## ReNiAgCaO6 (space group P21)
r²SCAN+U results
mean atomic volume: 11 Å3/atom

## In3Sc2Mg (space group P2/m)
PBEsol results
mean atomic volume: 22 Å3/atom

## ThCu2Na2S4 (space group C2/m)
r²SCAN results
mean atomic volume: 21 Å3/atom

## YRh2Sn4 (space group Pnma)
r²SCAN results
mean atomic volume: 21 Å3/atom

## FeSbO4 (space group Cmmm)
HISS results
mean atomic volume: 11 Å3/atom

## tetragonal PtO
r²SCAN+rVV10 results
mean atomic volume: 13 Å3/atom
measured: volume 12.34 Å³/atom (diffraction)

## ordered Ti2Si0.5Ge0.5WC4 (space group Cm)
r²SCAN results
mean atomic volume: 13 Å3/atom

## W2SrS6 (space group C2/m)
PBEsol results
mean atomic volume: 23 Å3/atom

## Sc3InS6 (space group C2/c)
r²SCAN results
mean atomic volume: 22 Å3/atom

## zinc-blende HgSe
r²SCAN+rVV10 results
mean atomic volume: 29 Å3/atom
measured: volume 27.98 Å³/atom (diffraction)

## Sn3O2Br2 (space group P21/m)
r²SCAN+rVV10 results
mean atomic volume: 26 Å3/atom

## columbite Nb2MnO6
r²SCAN+rVV10 results
mean atomic volume: 12 Å3/atom
measured: volume 11.73 Å³/atom (diffraction)

## Zn5Ir (space group Cmmm)
r²SCAN results
mean atomic volume: 14 Å3/atom

## WO2 (space group R3m)
rev-vdW-DF2 results
mean atomic volume: 12 Å3/atom
measured: WO2 (P21/c): volume 11.09 Å³/atom (diffraction)

## ZnTl2Cl4 (space group P21/m)
r²SCAN+rVV10 results
mean atomic volume: 28 Å3/atom

## TaK3O8 (space group I-42m)
PET-OMAD-S (machine-learned potential) results
mean atomic volume: 15 Å3/atom

## MgGeS3O12 (space group R3c)
r²SCAN results
mean atomic volume: 13 Å3/atom

## FeN (space group I4/mmm)
r²SCAN results
mean atomic volume: 9 Å3/atom
measured: FeN (F-43m): volume 9.99 Å³/atom (diffraction)

## ZnTixGe1−xO3 (x = 0.125) (space group R-3), disordered solid solution
r²SCAN results
mean atomic volume: 10 Å3/atom

## Ag4MgY5 (space group P4/mmm)
r²SCAN results
mean atomic volume: 25 Å3/atom

## Zn4AuTa (space group P6/mmm)
r²SCAN results
mean atomic volume: 15 Å3/atom

## Pd3Nb12Ta (space group Pmmm)
r²SCAN results
mean atomic volume: 18 Å3/atom

## Ca4PtAu (space group P4/mmm)
r²SCAN results
mean atomic volume: 29 Å3/atom

## Ti2CoO5 (space group Cmcm)
PBEsol results
mean atomic volume: 11 Å3/atom

## Ba2Au3Ge (space group Pmm2)
r²SCAN results
mean atomic volume: 28 Å3/atom

## ordered Ge0.625Si0.375 (space group Cm)
r²SCAN+rVV10 results
mean atomic volume: 21 Å3/atom

## FeMnNbHf (space group F-43m)
r²SCAN results
mean atomic volume: 15 Å3/atom

## SmPO4 (space group P21/c)
HSE06+D3 results
mean atomic volume: 12 Å3/atom
measured: volume 11.76 Å³/atom (diffraction)

## SnHgCu2Se2Te2 (space group Fmm2)
r²SCAN results
mean atomic volume: 27 Å3/atom

## Fe6ScGe4 (space group R-3m)
r²SCAN results
mean atomic volume: 14 Å3/atom

## GeBi2S2Te2 (space group Pmm2)
PBEsol results
mean atomic volume: 30 Å3/atom

## GaCo2Sm2 (space group Immm)
r²SCAN results
mean atomic volume: 20 Å3/atom